Calculated properties

crystal, space group, system, observed, method, remark, result
Mo2AsP, P-6m2, on the lattice of Ta2AsP, -, DFT (PBEsol), -, phonon contribution to the basal-plane electrical resistivity at 300 K 21.06 μΩ-cm; c-axis resistivity due to electron-phonon scattering at 300 K 13.88 μΩ-cm; dimensionless electron–phonon coupling λ_el-ph 0.329; mean free path of electrons at 300 K 6.703 nm
kotulskite (palladium monotelluride), P63/mmc, -1.5% biaxial strain in the (0001) plane, "unstrained PdTe (NiAs-type hexagonal, P63/mmc): resistivity 61.7 μΩ cm (single crystal, 300 K, four-probe resistivity); unstrained PdTe (P63/mmc): electron–phonon coupling constant 0.7 (polycrystal, by McMillan's formula, McMillan formula from Tc and a Debye temperature of 200 K)", DFT (PBEsol), -, phonon contribution to the basal-plane electrical resistivity at 300 K 27.60 μΩ-cm; c-axis resistivity due to electron-phonon scattering at 300 K 17.10 μΩ-cm; dimensionless electron–phonon coupling λ_el-ph 0.641; mean free path of electrons at 300 K 5.522 nm
TaHf2N3, P-6m2, -, -, DFT (PBEsol), -, phonon contribution to the basal-plane electrical resistivity at 300 K 29.18 μΩ-cm; c-axis resistivity due to electron-phonon scattering at 300 K 54.07 μΩ-cm; dimensionless electron–phonon coupling λ_el-ph 0.598; mean free path of electrons at 300 K 3.409 nm
C15 HfZn2, Fd-3m, -0.8% biaxial strain in the (001) plane, -, DFT (PBEsol), -, phonon contribution to the basal-plane electrical resistivity at 300 K 72.13 μΩ-cm; c-axis resistivity due to electron-phonon scattering at 300 K 63.81 μΩ-cm; dimensionless electron–phonon coupling λ_el-ph 0.751; mean free path of electrons at 300 K 1.872 nm
L12 MgAg3, -, -2.4% biaxial strain in the (001) plane, -, DFT (PBEsol), "doubtful: the k-mesh, or the interpolation on it, may be too coarse", phonon contribution to the basal-plane electrical resistivity at 300 K 3.084 μΩ-cm; c-axis resistivity due to electron-phonon scattering at 300 K 2.857 μΩ-cm; dimensionless electron–phonon coupling λ_el-ph 0.183; mean free path of electrons at 300 K 29.08 nm
Nb3VN4, P-6m2, -, -, DFT (PBEsol), -, phonon contribution to the basal-plane electrical resistivity at 300 K 19.73 μΩ-cm; c-axis resistivity due to electron-phonon scattering at 300 K 24.65 μΩ-cm; dimensionless electron–phonon coupling λ_el-ph 0.218; mean free path of electrons at 300 K 10.04 nm
hcp Zn, P63/mmc, at 5 GPa, "Zn (P63/mmc) at ambient pressure: resistivity 5.7 μΩ cm (single crystal, along c, 301 K), electron–phonon coupling constant 0.38 (by McMillan's formula, from measured Tc with mu* = 0.13); Zn (hexagonal, P63/mmc) at ambient pressure: resistivity 5.9 μΩ cm (single crystal, in the basal plane, 298 K)", DFT (PBEsol), -, phonon contribution to the basal-plane electrical resistivity at 300 K 4.281 μΩ-cm; c-axis resistivity due to electron-phonon scattering at 300 K 4.650 μΩ-cm; dimensionless electron–phonon coupling λ_el-ph 0.324; mean free path of electrons at 300 K 22.15 nm
rock-salt indium monotelluride, -, -2% biaxial strain in the (111) plane, "unstrained InTe (Fm-3m): electron–phonon coupling constant 0.78 (polycrystal, by McMillan's formula, McMillan equation from Tc and calorimetric Debye temperature)", DFT (PBEsol), -, phonon contribution to the basal-plane electrical resistivity at 300 K 17.44 μΩ-cm; c-axis resistivity due to electron-phonon scattering at 300 K 15.95 μΩ-cm; dimensionless electron–phonon coupling λ_el-ph 0.615; mean free path of electrons at 300 K 7.045 nm
Li3Ga2, R-3m, -, -, r2SCAN meta-GGA, -, phonon contribution to the basal-plane electrical resistivity at 300 K 11.18 μΩ-cm; c-axis resistivity due to electron-phonon scattering at 300 K 15.23 μΩ-cm; dimensionless electron–phonon coupling λ_el-ph 0.367; mean free path of electrons at 300 K 12.93 nm
AlB2-type hafnium diboride, -, -, resistivity 10 μΩ cm, DFT (PBEsol), -, phonon contribution to the basal-plane electrical resistivity at 300 K 4.405 μΩ-cm; dimensionless electron–phonon coupling λ_el-ph 0.122; mean free path of electrons at 300 K 49.12 nm
gamma-CuTi-type TiAg, -, +1.5% biaxial strain in the (001) plane, -, DFT (PBEsol), -, phonon contribution to the basal-plane electrical resistivity at 300 K 8.259 μΩ-cm; c-axis resistivity due to electron-phonon scattering at 300 K 14.68 μΩ-cm; dimensionless electron–phonon coupling λ_el-ph 0.135; mean free path of electrons at 300 K 21.12 nm
HfMoN, P3m1, on the lattice of HfMoC, -, r2SCAN meta-GGA, -, phonon contribution to the basal-plane electrical resistivity at 300 K 31.71 μΩ-cm; c-axis resistivity due to electron-phonon scattering at 300 K 25.04 μΩ-cm; dimensionless electron–phonon coupling λ_el-ph 0.545; mean free path of electrons at 300 K 4.848 nm